Task: estimate the GGA-PBEsol result for a Pb3Sn2Se5(100) slab in Immm (8.5 Å thick film).
Answer: calculated energy gap 0.80 eV

Task: estimate the DFT-LDA result for an Al5As2Sb3(11-20) slab in R3m (6.3 Å thick film).
Answer: calculated energy gap 0.15 eV

Task: estimate the r2SCANh result for ZnWN2 in P63mc.
Answer: calculated energy gap 0.44 eV

Q: What does r2SCAN+D3(BJ) give for HfTiSe4 in C2 (remark: doubtful: the cells may differ in a second way, such as a distortion that only some of them made, so their differences needn't come from the stated change)?
A: The calculated energy gap is 0.24 eV.

Q: What does r2SCAN meta-GGA give for AgCu2GaTe4 in I-42m?
A: The calculated energy gap is 0.00 eV.

Task: estimate the HSE06 hybrid DFT result for pyrite CoS2.
Answer: calculated energy gap 0.00 eV
As measured, it has a band gap of 0 eV (a metal, no gap).

Q: What does r2SCAN meta-GGA give for Y2NiRhAl4 in Amm2?
A: The calculated energy gap is 0.00 eV.

Task: estimate the HSE06 hybrid DFT result for MgNi4O5(O2)2 in P2/c.
Answer: calculated energy gap 1.56 eV

Task: estimate the HSE06 hybrid DFT result for a (001)-oriented slab of ZrIr2Si (thickness: approx. 10 Å, indexing: ordered cell, substitution: Ru for outermost Ir).
Answer: calculated energy gap 0.00 eV

Task: estimate the HSE06 hybrid DFT result for PdPbS in Pca21.
Answer: calculated energy gap 0.00 eV

Q: What does HSE12s give for Ba3Sr3Pb2SbGe3 in C2?
A: The calculated energy gap is 0.00 eV.

Task: estimate the GGA-PBEsol result for GeSi3 in P-4m2.
Answer: calculated energy gap 0.25 eV

Q: What does HSE06 hybrid DFT give for BaCaAgAuBi2 in C2/m?
A: The calculated energy gap is 0.00 eV.

Task: estimate the PBEsol+D3 result for ZnAl2Te4 in P-42m.
Answer: calculated energy gap 1.55 eV

Task: estimate the optB88-vdW result for calcite-type VBO3.
Answer: calculated energy gap 0.00 eV

Q: What does HSE06 hybrid DFT give for LaY2AuO6 in P-1?
A: The calculated energy gap is 3.39 eV.

Task: estimate the r2SCAN+SOC result for KTlH2I4 in I422.
Answer: calculated energy gap 2.81 eV

Task: estimate the r2SCAN0 result for Sr2CaWO6 in P21/c.
Answer: calculated energy gap 5.79 eV
Measurements on it find a band gap of 3.6 eV (powder, diffuse reflectance).

Task: estimate the HSE06 hybrid DFT result for HgZn2In4Se9 in P1.
Answer: calculated energy gap 1.66 eV

Q: What does HSE06 hybrid DFT give for TiVO2 in P-6?
A: The calculated energy gap is 0.25 eV.

Q: What does r2SCAN meta-GGA give for ScAl4As5 in I-4?
A: The calculated energy gap is 1.98 eV.

Q: What does HSE06 hybrid DFT give for BiGaSe3 in P21/m?
A: The calculated energy gap is 1.04 eV.

Task: estimate the HSE06 hybrid DFT result for LuCuZrS4 in Imma.
Answer: calculated energy gap 0.76 eV

Task: estimate the HSE06 hybrid DFT result for La3Pt2Si2N3 in I4/mmm.
Answer: calculated energy gap 0.00 eV

Q: What does r2SCAN meta-GGA give for YGa3N4 in Pmn21?
A: The calculated energy gap is 2.21 eV.

Q: What does HSE06 hybrid DFT give for Hg2CdTeSe2 in Cmc21?
A: The calculated energy gap is 0.46 eV.

Task: estimate the GGA-PBEsol result for Ti6NiAl in Pm-3 (-0.5% biaxial strain in the (001) plane).
Answer: calculated energy gap 0.00 eV

Q: What does r2SCAN meta-GGA give for the (11-20) surface of CsRbO in R3m (8.2 Å film)?
A: The calculated energy gap is 0.96 eV.

Q: What does r2SCAN meta-GGA give for Zr4GaB in P4/mcc (at p = 2.5 GPa)?
A: The calculated energy gap is 0.00 eV.

Task: estimate the HSE06 hybrid DFT result for Cs2CuNbS4 in Imm2.
Answer: calculated energy gap 2.92 eV

Q: What does HSE06 hybrid DFT give for HgTi2Se4 in C2/m?
A: The calculated energy gap is 0.00 eV.

Q: What does rev-vdW-DF2 give for W3TiS7Te in P3m1?
A: The calculated energy gap is 0.00 eV.